- HfCuSi2 in P4/nmm: r²SCAN area-weighted mean surface energy from the Wulff construction 1.75 J/m2, Wulff area fraction of the main facet family 39 %, degree of flatness of the equilibrium particle shape 1, elongation of the Wulff shape 1.07, Wadell sphericity of the Wulff polyhedron 0.95, energy of formation of a 5 nm nanocrystal -0.268 eV per atom
- AgP2S6V in P2/c: r2SCAN+rVV10 calculated direct gap Eg^dir 0.47 eV
- InLiSe4Sn2 in C2/m: r2SCAN+rVV10 ΔEf -0.7 eV per atom
- Sr2CoScPO3 in P4/nmm: r2SCAN, from the optical spectrum intraband plasma frequency 2.48 eV
- ordered Ta0.5Nb0.5N in P-6, point defect O_N, 1 in 18: PBEsol average DOS within approximately ±0.4 eV of the Fermi level 0.167 states/eV per atom
- LiTi4Ga5 in P4/m: r²SCAN volume per atom 15 Å^3/atom
- hexagonal close-packed Zn: PET-OMAD-S (machine-learned potential) lowest zone-center optical phonon frequency (negative if imaginary) 66.68 1/cm
- antifluorite Li2Se, at 6 GPa: PBEsol volume per atom 15 Å^3/atom; vs experiment: Li2Se (Fm-3m) at ambient pressure: volume = 18.05 Å³/atom (diffraction)
- AgCu2Ti in I-4m2: PBEsol bulk modulus K 147 GPa
- half-Heusler AlLiSi, -1% biaxial strain in the (110) plane: LDA (remark: without LO-TO splitting) top zone-centre optical mode 398 1/cm
- Cl6K2Ta in I4/mmm: HSE06 calculated band gap 1.4 eV
- Lu2PbPt2 in P4/mbm: r²SCAN volume per atom 21 Å^3/atom